{"compound": "ZnSnTeO6", "space_group": "P-31c, trigonal", "method": "r²SCAN", "convex hull distance ΔE_hull [meV per atom]": 72, "atomisation energy per atom [eV per atom]": 4.08, "crystal density [g/cm³]": 6.45, "formation energy E_f calculated with spin–orbit coupling (SOC) [eV per atom]": -1.393}
{"compound": "Sr3Lu4O9", "space_group": "R3, rhombohedral", "method": "r²SCAN", "conduction-band effective mass [m₀]": 0.44}
{"compound": "Mg5Pt6Cu", "space_group": "Immm, orthorhombic", "method": "r²SCAN", "C_abs/V of a small sphere in water (400–700 nm) [μm²/μm³]": 19, "C_abs/V of a small sphere in water (700–1350 nm) [μm²/μm³]": 5.5}
{"compound": "amorphous Ga28As22In5Se45", "method": "r²SCAN", "remark": "a learned potential made the glass", "zero-frequency dielectric constant": 13.4}
{"compound": "Ba2LuO5", "space_group": "P1, triclinic", "method": "r²SCAN", "remark": "the magnetic order is undecided", "net spin moment [μ_B/atom]": 0.1}
{"compound": "ZrRhPt6", "space_group": "P4/mmm, tetragonal", "method": "r²SCAN", "density of electronic states at εF [per eV per atom]": 0.88}
{"compound": "Co", "space_group": "Fm-3m, cubic", "method": "r²SCAN", "bulk modulus K [GPa]": 213, "measured": "bulk modulus = 187 GPa (fcc)"}
{"compound": "La2Ce2O7", "space_group": "Fd-3m, cubic", "method": "r2SCAN+rVV10", "bulk modulus K [GPa]": 144}
{"compound": "NaAl(CN2)2", "space_group": "Pbcn, orthorhombic", "method": "r²SCAN", "enthalpy of formation [eV per atom]": -0.6}
{"compound": "SrAu2O2", "space_group": "I41/amd, tetragonal", "method": "r2SCAN shifted to the HSE06 gap + spin-orbit coupling", "ordinary index no at 589 nm (E ⊥ c)": 2.90, "refractive index for 589 nm light polarised parallel to the c-axis": 2.75}
{"compound": "TaB2(10-11)/Ca2Si(001)", "method": "r2SCAN+rVV10", "shortest interfacial contact distance [Å]": 2.15, "interface dipole (ID) [eV]": 1.91}
{"compound": "monoclinic HfO2", "system": "F–S defect pair (F_i–S_O)", "method": "r²SCAN", "remark": "S_O–F_i(+3) can rearrange into a lower defect; S_O–F_i can rearrange into a lower defect; the host may rearrange around S_O–F_i(+3); F_i can rearrange into a lower defect", "pair binding energy for S_O^{••••} + F_i′ → (S_O–F_i)^{•••} (positive means attraction) [eV]": 2.25}
{"compound": "Be2Mg2Se3Te", "space_group": "R3m, rhombohedral", "method": "GGA-PBEsol", "enthalpy of formation [eV per atom]": -0.8}
{"compound": "Y5ON4", "space_group": "Immm", "method": "r²SCAN", "ρλ along the worst axis [×10⁻¹⁶ Ω m²]": 32.7}
{"compound": "Cu2AuAl", "space_group": "P4/mmm", "method": "SOGGA", "remark": "without LO-TO splitting", "highest-frequency Γ mode without LO–TO splitting [cm-1]": 293}
{"compound": "Sr3Fe2O5Br2", "space_group": "I4/mmm, tetragonal", "method": "HSE06+D3", "average volume per atom [Å³/atom]": 16, "measured": "volume = 16.56 Å³/atom (diffraction)"}
{"compound": "LaGaTeO6", "space_group": "P-31c", "method": "HSE", "calculated energy gap [eV]": 5.3}
{"compound": "CaPd2Zn3", "space_group": "P6/mmm", "method": "r²SCAN", "shortest Pd–Zn distance [Å]": 2.61, "shortest Ca–Pd distance [Å]": 3.08}
{"compound": "chalcopyrite CuGaTe2", "system": "+1.5% uniaxial strain along [110]", "method": "MACE-MPA-0+D3(BJ) (machine-learned potential)", "remark": "without LO-TO splitting", "highest-frequency Γ mode without LO–TO splitting [cm-1]": 203}
{"compound": "NbGa3", "space_group": "I4/mmm", "system": "(001) surface, ending in NbGa over 2 Ga", "method": "r²SCAN", "work function Φ [eV]": 4.3}
{"compound": "GeSi13", "space_group": "Cm, monoclinic", "system": "+1.6% uniaxial strain along [010], other dimensions held", "method": "r²SCAN", "calculated energy gap [eV]": 0.7}
{"compound": "AcNpN3", "space_group": "R-3c, rhombohedral", "system": "neutral vacant N site, N-rich", "method": "r²SCAN", "formation energy before geometry optimization [eV]": 2.57}
{"compound": "Mg6InBi5", "space_group": "P-1, triclinic", "method": "r2SCAN+rVV10", "shortest Mg–Bi distance [Å]": 2.95, "shortest Mg–In distance [Å]": 3.00}
{"compound": "ZrRuRhPt", "space_group": "Pmmm, orthorhombic", "method": "r²SCAN", "mean Bader charge on zirconium atoms [e]": 1.77, "mean Bader charge on ruthenium atoms [e]": -0.31, "mean Bader charge on rhodium atoms [e]": -0.49, "mean Bader charge on platinum atoms [e]": -0.97}
{"compound": "C4H4I2ZnN2", "space_group": "C2/c", "method": "HSE06+D3(BJ)", "remark": "doubtful: it includes the strain energy of another functional's geometry", "enthalpy of formation [eV per atom]": -0.2}
{"compound": "C7H10N6O8S", "space_group": "P-1, triclinic", "method": "r2SCAN+rVV10", "average volume per atom [Å³/atom]": 9}
{"compound": "Mg3CdSe4", "space_group": "P-43m, cubic", "method": "HSE", "ion-clamped dielectric constant": 4.64, "optical refractive index": 2.15, "linear birefringence": 0.000, "below-bandgap Fresnel reflectance": 0.134, "electronic polarizability αe [Å³ per formula unit]": 27.9}
{"compound": "Sr3WO6", "space_group": "P21/c", "method": "r2SCANh", "total (electronic + ionic) dielectric constant": 20}
{"compound": "RbFe2Te3", "space_group": "Cmcm, orthorhombic", "method": "r2SCAN+rVV10 and PBEsol+U", "ion-clamped dielectric constant": 11.3, "lattice contribution to the permittivity ε_latt": 3.52, "optical refractive index": 3.36, "linear birefringence": 0.875, "below-bandgap Fresnel reflectance": 0.293, "electronic polarizability αe [Å³ per formula unit]": 34.8}
{"compound": "Mg2ScCr3S8", "space_group": "R-3m", "method": "r²SCAN", "elastic shear modulus [GPa]": 32.6, "modulus of elasticity [GPa]": 86.5, "Poisson's ratio (μ)": 0.33, "crystal density [g/cm³]": 3.07, "bulk modulus −V(∂P/∂V) [GPa]": 83.3, "elastic anisotropy (universal index)": 0.76}
{"compound": "LaPd2GeSi", "space_group": "I4mm", "system": "on the lattice of LaCu2GeSi", "method": "HSE", "remark": "without LO-TO splitting", "highest-frequency Γ mode without LO–TO splitting [cm-1]": 351}
{"compound": "CaZn2", "space_group": "Imma", "method": "MS2", "effective isotropic shear modulus μ [GPa]": 28.1, "polycrystalline elastic modulus E [GPa]": 71.2, "isotropic Poisson's ratio": 0.267, "second-order elastic constant C11 [GPa]": 116, "second-order elastic constant C12 [GPa]": 15.5, "second-order elastic constant C13 [GPa]": 38.5}